VZrCN [R-3m] by DFT (PBEsol) -> density of states N(E) averaged over approximately EF ± 0.2 eV 0.474 states/eV per atom, Voigt–Reuss–Hill shear modulus 153.5 GPa, VRH Young's modulus 389.3 GPa, second-order elastic constant C11 497.1 GPa, second-order elastic constant C12 154.1 GPa, second-order elastic constant C13 187.7 GPa
LiRh3Si2 [P-3m1] by r2SCAN meta-GGA -> interband ε2 at 3 eV 15, interband ε2 at 5 eV 7.9
orthorhombic ordered In0.5Ga0.5As [Cmmm, no. 65] by HSE06 hybrid DFT -> computed electronic band gap 0.74 eV [observed: In0.5Ga0.5As (alloy, F-43m): band gap = 0.72 eV (polycrystal, 300 K, direct, n = 5e16 to 2.5e18 cm-3, photoconductivity)]
LiSnP [P63mc] by r2SCAN+rVV10 -> computed electronic band gap 0.36 eV
monoclinic Tl3Pu2VS6 [C2/m, no. 12] by r2SCAN meta-GGA -> D(EF) 0.12 per eV per atom
trigonal TiSn3S3Se5 [P3m1, no. 156], uniaxial strain ε = +1.6% along [1-100] by rVV10 -> lowest Γ-point phonon frequency excluding acoustic modes (imaginary reported as negative) 15.33 1/cm
MgZnTe2 [P-4m2], electrons by r2SCAN with spin–orbit coupling -> Seebeck coefficient α for a doping density of 1e+18/cm³ at 300 K -267 uV/K, Seebeck coefficient α for a doping density of 1e+19/cm³ at 300 K -106 uV/K, Seebeck coefficient α for a doping density of 1e+20/cm³ at 300 K -61 uV/K
triclinic BaAl2GeS6 [P1, no. 1] by r2SCAN meta-GGA -> splitting of the top two valence bands 0.18 eV
C20H22Br2N2O2 [P-1] by r2SCAN+rVV10 -> elastic tensor component C45 -4.1 GPa, elastic tensor component C46 2.2 GPa, elastic tensor component C56 -1.5 GPa
RuSbS [P21/c], Br on S's site, in the growth that favours it most by r2SCAN with HSE06 band edges -> defect formation energy at the valence band maximum (q = +1) 0.92 eV, defect formation energy at the valence band maximum (q = 0) 1.89 eV, defect formation energy at the valence band maximum (q = -1) 3.08 eV
C20H20MnN2O8 [P-1] by r2SCAN+rVV10 -> elastic tensor component C24 -0.4 GPa, elastic tensor component C25 0.0 GPa, elastic tensor component C26 -1.3 GPa, elastic tensor component C34 24.4 GPa, elastic tensor component C35 -8.9 GPa, elastic tensor component C36 -4.6 GPa
Mg3Y2Lu2Co2 [C2/m], C2/m order with 75% unlike pairs by r2SCAN meta-GGA -> computed electronic band gap 0.00 eV
monoclinic YO(OH) [P2_1/m, no. 11], electrons by HSE06 with spin–orbit coupling -> Seebeck coefficient α for a doping density of 1e+18/cm³ at 600 K -494 uV/K, Seebeck coefficient α for a doping density of 1e+19/cm³ at 600 K -299 uV/K, Seebeck coefficient α for a doping density of 1e+20/cm³ at 600 K -126 uV/K, Seebeck coefficient α for a doping density of 1e+21/cm³ at 600 K -73 uV/K
hexagonal NbMoN2 [P-6m2, no. 187] by PBEsol+DMFT -> max. long-lived d moment (PM state) 0.078 Bohr magnetons, maximum instantaneous local moment of a d shell 1.677 Bohr magnetons, quasiparticle mass renormalization 1.102
tetragonal Na2ZnGe2Se6 [I4/mcm, no. 140] by r2SCAN+D3 -> E_f -0.73 eV/atom
rhombohedral Bi2Te2S [R-3m, no. 166] by r2SCAN+rVV10 -> r2SCAN phonon thermal conductivity in the a direction at 300 K from Boltzmann transport theory 2.87 W/m-K, lattice thermal conductivity along the b axis at 300 K (BTE, r2SCAN) 2.87 W/m-K, c-axis phonon thermal conductivity κph at T = 300 K (Boltzmann transport equation, r²SCAN meta-GGA) 0.74 W/m-K, phonon mean free path at 50% cumulative lattice thermal conductivity at 300 K (BTE, r2SCAN) 37.7 nm, isotopically pure average lattice thermal conductivity at 300 K (r2SCAN, BTE) 2.17 W/m-K, fractional four-phonon contribution to the inverse lifetime of heat-carrying phonons at 300 K from Boltzmann transport theory at the r2SCAN level 11.0 %
nickel monoaluminide (110) on a lithium fluoride (001) substrate by r2SCAN+rVV10 (remark: this method failed a lab check: a work of adhesion's change between two substrates) -> interfacial cleavage energy 0.310 J/m^2, work of adhesion (capped at twice the metal surface energy) 0.309 J/m^2, Young's contact angle 148 degrees
monoclinic Li4BiMnO6 [C2, no. 5] by r2SCAN+U -> electric field gradient (EFG) Vzz at bismuth nuclei -16.2 ×10²¹ V/m², ηQ(Bi) 0.28, Bi quadrupolar coupling constant CQ (absolute value) 165 MHz, max. NQR freq. (Bi) 27.4 MHz, electric field gradient (EFG) Vzz at manganese nuclei 6.37 ×10²¹ V/m², ηQ(Mn) 0.01
silver indium sulfide (101) on top of silver gallium selenide (101) by r2SCAN+rVV10 with HSE06 band edges (remark: not checked against measurements) -> valence band lineup (AgInS2 measured from AgGaSe2) -0.35 eV, conduction band lineup (AgInS2 measured from AgGaSe2) -0.28 eV
hexagonal Y2RuIn3 [P6_3/mmc, no. 194] by r2SCAN meta-GGA -> spectral reflectance R(λ) at 450 nm 48 %, spectral reflectance R(λ) at 550 nm 50 %, spectral reflectance R(λ) at 633 nm 50 %, spectral reflectance R(λ) at 650 nm 51 %
La2Sn5Ge [I4mm] by r2SCAN meta-GGA -> unscreened free-carrier plasma energy ħω_p 3.68 eV, lowest unscreened intraband plasma energy over electric-field directions 3.06 eV, lowest volume plasmon energy Ep 13.60 eV, localized surface plasmon resonance quality factor −ε1/ε2 at 633 nm 0.46, fraction of incident sunlight absorbed by an opaque specimen 28 %, visible transmittance T_vis at a film thickness of 10 nm 18 %
cubic LaMgCuAu [F-43m, no. 216] by r2SCAN meta-GGA -> lanthanum 5d density of states at the Fermi energy per eV per lanthanum atom 1.93, lanthanum 4f density of states at the Fermi energy per eV per lanthanum atom 0.13, copper 3d density of states at the Fermi energy per eV per copper atom 0.16, gold 5d density of states at the Fermi energy per eV per gold atom 0.11
tetragonal CaIr2Al2 [P4/nmm, no. 129] by r2SCAN meta-GGA -> interband ε2 at 0.5 eV 50, interband ε2 at 0.75 eV 46, interband ε2 at 1 eV 33, interband ε2 at 1.25 eV 27, interband ε2 at 1.5 eV 23, interband ε2 at 2 eV 21
Heusler MnCo2Si [Fm-3m], -0.5% biaxial strain in the (001) plane by r2SCAN meta-GGA -> net spin moment 1.25 μ_B/atom [observed: unstrained MnCo2Si (Heusler L2_1, Fm-3m): saturation moment per atom = 1.25 μB (low temperature magnetometry)]